DFT results

- Co1 Ni1 Rh4 Zn6 (space group #139): GGA-PBEsol volume per atom 12.6 Å3/atom
- Ca2 Li4 Mg1 N6 Si2 (space group #12), free carriers (electrons): HSE06 + SOC peak relaxation-time-normalized power factor at 300 K 9.6 ×10¹⁰ W/(m K² s), peak relaxation-time-normalized power factor at 600 K 32 ×10¹⁰ W/(m K² s), peak relaxation-time-normalized power factor at 900 K 55 ×10¹⁰ W/(m K² s)
- F5 Li1 Mn1 Na2 (space group #46): r2SCAN+U modulus of rigidity 21 GPa, elastic modulus (E) 55 GPa
- Ga5 Ir1 Ru4 (space group #123): r²SCAN unscreened free-carrier plasma energy ħω_p 6.63 eV, lowest of the three principal unscreened plasma energies 5.87 eV, lowest plasmon energy 19.72 eV, solar absorptance of an opaque sample 39 %, daylight transmission at 10 nm thickness 42 %, bandwidth of hyperbolic dispersion 0.00 eV
- GaSe (0001) (P6̄m2)/cubic Li₂O (111) heterointerface: r2SCAN+rVV10 with HSE06 band edges valence band offset (GaSe relative to Li₂O) -0.197 eV, conduction band offset (GaSe relative to Li₂O) -5.08 eV
- C₁₀H₁₀LiNO₃ (space group #5): r2SCAN+rVV10 bulk modulus B_0 15 GPa
- Pd1 Re3 (space group #194): r²SCAN absorption cross section per unit volume of a small sphere in water from 400 to 700 nm 6.4 μm²/μm³, absorption cross section per unit volume of a small sphere in water from 700 to 1350 nm 3.4 μm²/μm³
- K2 Ni1 P2 (space group #63): r²SCAN average on-site force constant of K 30 N/m, average on-site force constant of Ni 145 N/m, average on-site force constant of P 145 N/m
- Ag4 P2 S7(111̄) surface (space group #15), outermost layer Ag, subsurface S: r²SCAN directionally averaged tensile surface stress -0.4 N/m
- rock-salt ZrN (space group #225), +1.2% uniaxial strain along [001]: r²SCAN room-temperature resistivity 15.0 micro-ohm cm; vs experimental value: unstrained ZrN (NaCl type, Fm-3m): resistivity 14 μΩ cm
- matlockite-type BaClF (space group P4/nmm): r²SCAN bulk modulus B_0 47 GPa; vs experimental value: bulk modulus 44 GPa (single crystal, 298 K, ultrasonic pulse echo and Brillouin scattering)
- BiScIn2S6 (space group P21/m): r2SCAN+rVV10 shifted to the HSE06 gap calculated onset energy in excess of the band gap E_g 0.27 eV, photon energy at which the direct absorption coefficient reaches 10 μm⁻¹ 3.14 eV, linear absorption coefficient (direct transitions, 589 nm) 0.00 per μm, ideal solar cell efficiency for a 0.5 μm thick absorber with direct absorption only 7.1 %
- Mg1 Pd3 Pt6 (space group #11): r²SCAN heat of formation -0.25 eV/atom
- zabuyelite (Li₂CO₃) (space group #15): r²SCAN volume per atom 9.6 Å3/atom; vs experimental value: volume 9.88 Å³/atom (diffraction)
- Se8 Sn3 V1 (space group #164), -2.25% biaxial strain in the (0001) plane, other dimensions held: rev-vdW-DF2 mean nearest-neighbour (NN) spacing 2.664 angstrom, distance from tin to the closest atom in its first coordination shell 2.700 angstrom, longest center-to-vertex distance in the Sn coordination polyhedron 2.701 angstrom
- Ag2 Al5 (space group #12): GGA-PBEsol bulk modulus B_0 93 GPa
- Y6Al2CN (space group Fm-3m): r²SCAN (remark: metallic, and in good metals electrons carry most of the heat) Pugh's ratio B/G 1.24, longitudinal sound velocity v_L 6.37 km s⁻¹, transverse speed of sound 3.97 km s⁻¹, Debye sound velocity v_D 4.38 km s⁻¹, Debye temperature θ_D 461 K, minimum lattice thermal conductivity 1.0 W m-1 K-1
- Ag4 Te4 Ti1 (space group #121): r2SCAN+rVV10 square root of the per-axis mean-square displacement (MSD) of Ag at 298 K 0.177 angstrom, square root of the per-axis mean-square displacement (MSD) of Ti at 298 K 0.108 angstrom, square root of the per-axis mean-square displacement (MSD) of Te at 298 K 0.150 angstrom
- ordered PdIn₀.₅Ga₀.₅ (space group #194): r²SCAN spin polarization of the current (negative for minority spin) 0.00 %, smallest principal plasma frequency 4.24 eV, largest plasma energy ħω_p along any direction 6.73 eV, ρλ product 13.4 10⁻¹⁶ Ω m², ρλ along the best axis 10.8 10⁻¹⁶ Ω m², (ρλ)_max (worst axis) 25.6 10⁻¹⁶ Ω m²
- C3 Gd2 Mo2 (space group #12): r²SCAN reflectance (λ = 450 nm) 41 %, reflectance (λ = 550 nm) 43 %, reflectance (λ = 633 nm) 47 %, reflectance (λ = 650 nm) 48 %
- cubic Si (110)/cubic Bi₄Ge₃O₁₂ (110) heterointerface: r2SCAN+rVV10 with HSE06 band edges valence band offset (Si relative to Bi₄Ge₃O₁₂) 3.06 eV, conduction band offset (Si relative to Bi₄Ge₃O₁₂) -0.403 eV
- Ba7 O21 Ta4 Ti2 (space group #166): HSE calculated bandgap 4.28 eV
- trigonal ThCu₂P₂ (101̄1)/tetragonal SnO₂ (100) heterointerface: r2SCAN+rVV10 with HSE06 band edges valence band offset (ThCu₂P₂ relative to SnO₂) 3.31 eV, conduction band offset (ThCu₂P₂ relative to SnO₂) 0.802 eV
- Ca2 Cu2 Hf1 S5 (space group #12): r²SCAN minimum Cu–S interatomic distance 2.29 angstrom, minimum Hf–S interatomic distance 2.55 angstrom, minimum Ca–S interatomic distance 2.82 angstrom
- beta-Cs₂SO₄, K_Cs, site 4c at 0.01 0.25 0.2, in the growth that favours it most: r2SCAN with HSE06 band edges formation energy in the 0 charge state with the Fermi level at the valence band maximum 0.21 eV, formation energy in the -1 charge state with the Fermi level at the valence band maximum 7.82 eV
- CoNiB2 (space group Amm2): r²SCAN mean Co Bader volume 8.8 Å3, mean Ni Bader volume 8.9 Å3, mean B Bader volume 6.8 Å3
- CuMg4Zn12Be2AlTe20 (space group I-4): r²SCAN net magnetization 0.00 μB per atom
- Au1 H4 I3 N1 (space group #2): r2SCAN+rVV10 5p orbital population per I atom (occupied states) 5.4, normalized first moment of the occupied I 5p projected density of states about E_F -2.25 eV
- Al13 Os4(712̄) surface (space group #12), outermost layer Al13 Os4, subsurface Al13 Os4: r²SCAN work function 4.58 eV
- Ba1 F6 Ge1 (space group #225), on the lattice of BaSnF6: r²SCAN lowest optical-branch frequency at the BZ center (negative for an imaginary mode) 70.38 cm^-1, average high-frequency dielectric constant 1.727, long-wavelength index of refraction (isotropic average) 1.314, birefringence (n_e − n_o) 0.000
- CaMn8O16 (space group Pc): r2SCAN+U heat of formation -2.02 eV/atom
- Au1 Cs1 K2 O2 (space group #62), at 300 K: r²SCAN 50% thermal conductivity accumulation frequency 29 cm^-1, 90% thermal conductivity accumulation frequency 122 cm^-1